Simulation summary

| Compound | Space group | Theory | Result | experiment |
|---|---|---|---|---|
| α-NaSbS2 | - | r2SCAN+rVV10 | computed E_gap 1.02 eV | optical gap = 1.73 eV (at room temperature, by diffuse reflectance, on a powder) |
| monoclinic TaMo5 | P2/m, no. 10 | r2SCAN | average DOS within approximately ±0.4 eV of the Fermi level 0.493 states/eV per atom; highest phonon frequency at q = 0 for the cell used in the calculation 276.6 1/cm | - |
| tetragonal Ta5Ga3 | I4/mcm, no. 140 | r2SCAN | V/N 16.6 Å^3/atom | - |
| CLYC (Cs2LiYCl6) | - | r2SCAN+rVV10 | EFG tensor eigenvalue V_zz for Cs 0.00 ×10²¹ V/m²; EFG tensor eigenvalue V_zz for Li 0.00 ×10²¹ V/m²; EFG tensor eigenvalue V_zz for Y 0.00 ×10²¹ V/m²; EFG tensor eigenvalue V_zz for Cl 4.27 ×10²¹ V/m²; quadrupole asymmetry parameter for chlorine 0.00; Cl quadrupolar coupling constant C_Q (absolute value) 8.44 MHz | - |